First-principles data

Ca₃Ga₃Sn₂GeH₃ [R3] by PET-OMAD-S (machine-learned potential) → V/N 19 Å3/atom
Cs₂CaSnO₄ [Cmc2₁] by r2SCAN → ΔEf -2.0 eV atom⁻¹
Pd₂SnWS₄ [I4̄2m] by HSE06 → theoretical smallest direct gap 0.65 eV
EuAl₂Si₂ [P3̄m1] by r2SCAN → mass per unit volume 4.06 g/cm³, decomposition energy (negative if stable) -32 meV atom⁻¹, cohesive energy 4.14 eV atom⁻¹, total DOS at the Fermi energy 0.33 per eV per atom
K2GeF6 [P-3m1] by r2SCAN → ΔEf -3.0 eV atom⁻¹; vs observed: formation enthalpy -2603 kJ/mol (at 298 K, by solution calorimetry)
Cd₂SeBr₂ [R3̄m] by a fit to the RPA's screening (on r2SCAN's bands) → screening parameter 1.23 Å⁻¹
Bi₂Sn₂Se₅ [C2/m] by derived from perturbation theory for the dielectric response (r2SCAN) → maximum refractive index n over all polarization directions 4.75, average Bi BEC 6.18 e
GaAl2P3 [I-4m2], +1.6% uniaxial strain along [001], other dimensions held by PBE0@PBE (remark: doubtful: the k-mesh, or the interpolation on it, may be too coarse) → theoretical band-gap energy 2.9 eV